With PET-OMAD-S (machine-learned potential), we obtain for BeO (beryllia) [P4_2/mnm, No. 136] a lowest q = 0 optical phonon frequency ν_opt (minus sign if imaginary) of 163.2 cm-1, a mean linear thermal expansivity at 300 K of 4.477 ×10⁻⁶ K⁻¹, a Grüneisen coefficient at a temperature of 300 K of 0.862, a Cp (300 K) of 26.62 J/(mol K) and a S at 298.15 K of 15.176 J/(mol K). In the lab, BeO (P63mc) shows a linear thermal expansion coefficient of 8.9 10⁻⁶/K (ceramic, 298 to 1273 K, nominally 99.5% pure) and a heat capacity of 25.6 J/(mol K) (298.15 K, evaluated compilation). In the lab, BeO (bromellite, P63mc) shows a Grüneisen parameter of 1.27 (298 K). In the lab, BeO (hexagonal, P63mc) shows a standard entropy of 3.37 cal/(mol K).